Computed values

| Formula | Symmetry | System | Functional | Remark | Result |
|---|---|---|---|---|---|
| Rb2BaNpO5 | Immm | - | r²SCAN+U | - | Rb 4p orbital occupancy per atom 5.9; occupied Rb 4p band center relative to the valence band maximum -9.96 eV; Ba 5p orbital occupancy per atom 5.9; occupied Ba 5p band center relative to the valence band maximum -11.60 eV; Np 6d orbital occupancy per atom 1.8; occupied Np 6d band center relative to the valence band maximum -3.01 eV |
| Mg2GeSiN4 | Pmn21 | neutral Ge vacancy, Ge-rich | r2SCAN | ends as N on Ge's site beside a vacancy of N | ΔM_tot 0.0 Bohr magnetons |
| Ag2F2SeSr2Te | P4mm | - | r2SCAN | signs depend on the cell's orientation | purely electronic Pockels coefficient r13 -0.32 pm/V; purely electronic Pockels coefficient r33 -0.46 pm/V; purely electronic Pockels coefficient r51 -0.41 pm/V |
| Ag10Si4O13 | P-1 | Cl on O's site, site 2i at 0.18 0.12 0.22, in equilibrium with the phases into which the crystal would decompose | r²SCAN with HSE06 band edges | further charges may be stable | defect formation energy with E_F halfway between the VBM and CBM 2.08 eV |
| Ce2LiO6Os | P21/c | - | PBEsol | - | largest single-site spin moment (m_max) 0.784 Bohr magnetons |
| Cd7Li | Fm-3m | - | r2SCAN | - | ρ_calc 7.86 g cm⁻³; energy above the convex hull of competing phases 37 meV per atom; cohesive energy 1.19 eV/atom; electronic density of states at the Fermi level N(E_F) 0.31 per eV per atom |
| AlBa4NbO8 | Cmmm | - | r2SCAN | - | V_zz at the Al nucleus -2.97 ×10²¹ V/m²; electric field gradient asymmetry η at the aluminum nucleus 0.01; absolute value of the nuclear quadrupole coupling constant of aluminum 10.5 MHz; highest Al NQR frequency 3.16 MHz; V_zz at the Nb nucleus -1.03 ×10²¹ V/m²; electric field gradient asymmetry η at the niobium nucleus 0.05 |
| wurtzite CdO | - | - | Boltzmann equation in r²SCAN | - | proportion of κ_L due to wave-like phonon tunnelling at 300 K (Boltzmann equation, r2SCAN) 0.59 %; max-to-min anisotropy ratio of the phonon thermal conductivity at 300 K from r²SCAN BTE calculations 1.46; lattice thermal conductivity along the least conductive direction at 300 K (BTE, r2SCAN) 11.97 W/m·K; average frequency-normalised phonon linewidth at 300 K (Boltzmann transport, r2SCAN) 1.43 %; mean phonon thermal conductivity at 300 K calculated with the r2SCAN functional 13.79 W/m·K |
| MgS4ScY | Imma | - | r2SCAN | - | V_zz at the Y nucleus 1.36 ×10²¹ V/m²; electric field gradient asymmetry η at the yttrium nucleus 0.25; V_zz at the Mg nucleus 0.11 ×10²¹ V/m²; electric field gradient asymmetry η at the magnesium nucleus 0.30; absolute value of the nuclear quadrupole coupling constant of magnesium 0.527 MHz; highest Mg NQR frequency 0.155 MHz |
| B-Nb2O5 | C2/c | titanium dopant on a niobium site | DD-RSH-CAM | - | E_c − ε(3+/2+) 3.30 eV; ε(2+/−) − E_v 1.89 eV; E_c − ε(2+/−) 3.01 eV |
| Sc5NbCo6 | Immm | - | r²SCAN + SOC | - | magnetic polarization J (spin only) 0.17 T |
| RbBe2PH2 | Cmcm | at 300 K | r2SCAN | - | κ_L along a in a single 100 nm grain 1.1 W/m·K; b-axis κ_ph within one 100 nm crystallite 1.1 W/m·K; grain-interior phonon thermal conductivity parallel to c at 100 nm grain size 10 W/m·K |
| C10H20Cl2CuN4O10 | P-1 | - | r²SCAN+rVV10 shifted to the HSE06 gap | - | absorption threshold for vertical transitions at α = 1 μm⁻¹ 3.95 eV; calculated onset–gap separation (E_onset − E_gap) 0.26 eV; absorption threshold for vertical transitions at α = 10 μm⁻¹ 5.51 eV; direct-transition absorption coefficient α(589 nm) 0.00 per μm; ideal solar conversion efficiency of a 0.5 micron thick PV cell without phonon-assisted absorption 0.2 % |
| Al2As5In3 | I-4m2 | - | r2SCAN | - | formation energy from the elements -0.47 eV/atom |
| C5Hf4Nb | I4/m | - | r2SCAN | - | N(E_F) 0.19 per eV per atom |
| CdClF | R-3m | - | a hybrid's calculation of manganese's light (HSE06 ΔSCF on r²SCAN+U's structure, scaled to measurement) | - | E_em(Mn²⁺) 2.161 eV |
| Ta7W | R-3m | - | r2SCAN | - | volume-normalized absorption cross section of a small nanosphere in water (400–700 nm) 16 μm²/μm³; volume-normalized absorption cross section of a small nanosphere in water (700–1350 nm) 5.2 μm²/μm³ |
| GaNa3P4Sr3 | P63mc | - | r²SCAN+rVV10 and r²SCAN | - | square of the largest thickness-shear coupling factor k 1.2 %; maximum clamped-film piezoelectric constant e_31,f 0.29 C/m2; maximum thin-film energy harvesting figure of merit 0.6 GPa |
| Ba3Cl2Cu2O4 | Pmma | - | r2SCAN | - | elastic stiffness C11 109 GPa; elastic stiffness C12 38.5 GPa; elastic stiffness C13 31.8 GPa; elastic stiffness C22 152 GPa; elastic stiffness C23 31.1 GPa; elastic stiffness C33 89.9 GPa |
| Y4GaSe2S | P2/m | - | r2SCAN | - | interband ε_2 averaged over 800–2500 nm 14 |
| Cl17PW6 | C2 | - | r²SCAN+U+rVV10 | - | effective mass of holes at 16° to the bc-plane normal 10 m_0; hole effective mass along the b axis 16 m_0; hole effective mass at 16° from the c axis 31 m_0 |
| Rb2NaMnF6 | I4/mmm | - | r²SCAN+U | - | root-mean-square displacement of rubidium along the c axis at 298 K 0.119 Å; u_rms of Rb perpendicular to c at 298 K 0.118 Å; root-mean-square displacement of sodium along the c axis at 298 K 0.100 Å; u_rms of Na perpendicular to c at 298 K 0.105 Å; root-mean-square displacement of manganese along the c axis at 298 K 0.087 Å; u_rms of Mn perpendicular to c at 298 K 0.084 Å |
| Cu2Zn | Cmmm | - | r2SCAN | - | formation energy from the elements -0.08 eV/atom |
| Ga6PdY2 | P-3m1 | - | r2SCAN | - | Ga 4p orbital occupancy per atom 2.1; barycentre of the filled part of the Ga 4p band referenced to the Fermi energy -3.41 eV |